Nb3B4 in Immm by mBEEF -> calculated electronic band gap 0.00 eV [expt.: band gap 0 eV (metallic, no gap)]
trigonal CsPdO<sub>6</sub>Br in P312 by r2SCAN -> calculated electronic band gap 1.82 eV
C4H6N6Se3 in C2/c by r²SCANh -> calculated electronic band gap 2.05 eV
monoclinic Na<sub>2</sub>SnCl<sub>5</sub>F in Cm by HSE06 -> calculated electronic band gap 4.07 eV
cubic YZrZn<sub>2</sub> in Fm-3m by PBEsol -> calculated electronic band gap 0.00 eV
tetragonal Y<sub>3</sub>PdAl<sub>2</sub> in P4/mmm by r2SCAN -> calculated electronic band gap 0.00 eV
monoclinic BaCuBiS<sub>3</sub> in P2<sub>1</sub>/m by r²SCAN0 -> calculated electronic band gap 2.79 eV
rhombohedral AgAlS<sub>2</sub> in R3m by TASK -> calculated electronic band gap 3.00 eV [expt.: AgAlS2 (chalcopyrite, I-42d): band gap 3.13 eV]
tetragonal Ni<sub>2</sub>InSn<sub>3</sub> in P-4m2 by BEEF-vdW -> calculated electronic band gap 0.00 eV
double perovskite Ba<sub>2</sub>MgWO<sub>6</sub>, structure from r2SCAN relaxation by an optimally tuned hybrid with spin-orbit coupling -> calculated electronic band gap 4.90 eV
Cu4As in I4/m by r2SCAN -> calculated electronic band gap 0.00 eV
orthorhombic PtTe in Cmcm by r2SCAN -> calculated electronic band gap 0.00 eV [expt.: PtTe (orthorhombic): band gap 0 eV (a metal, no gap)]
monoclinic LiSiBO<sub>4</sub> in Pc by DD-r²SCANH -> calculated electronic band gap 10.77 eV
hexagonal ordered MoSe<sub>1.5</sub>S<sub>0.5</sub> in P-6m2 by GW (G0W0@r²SCAN) -> calculated electronic band gap 0.78 eV
VRhCoPt in Pmmm by PBEsol -> calculated electronic band gap 0.00 eV
Sc3Te2Se in C2/m by r2SCAN -> calculated electronic band gap 0.00 eV
stannite-type Cu<sub>2</sub>CoSnSe<sub>4</sub> by r2SCAN -> calculated electronic band gap 0.37 eV
hexagonal CdS in P6<sub>3</sub>mc, initial structure: P63mc by GW (G0W0@PBE) -> calculated electronic band gap 1.91 eV [expt.: CdS (phase not stated): band gap 2.5 eV (macroscopic crystal)]
monoclinic In<sub>2</sub>Te<sub>2</sub>Se in Cc by HSE06 -> calculated electronic band gap 1.68 eV
SbF3 in Ama2 by evGW0 -> calculated electronic band gap 7.83 eV [expt.: optical gap 4.3 eV (UV-vis-NIR absorption edge)]
rhombohedral NaLi<sub>2</sub>LaCl<sub>6</sub> in R3 by r2SCAN -> calculated electronic band gap 4.98 eV
tetragonal K<sub>4</sub>Mg<sub>3</sub>H<sub>10</sub> in I4/mmm by HSE06 -> calculated electronic band gap 4.12 eV
tetragonal ordered CdS<sub>0.5</sub>Se<sub>0.5</sub> in I4<sub>1</sub>/amd, under biaxial strain of +1.5% in the (001) plane by HISS -> calculated electronic band gap 0.94 eV
C4H10Cl2N6O4Zn in P21/c, at 4 GPa by BEEF-vdW -> calculated electronic band gap 4.55 eV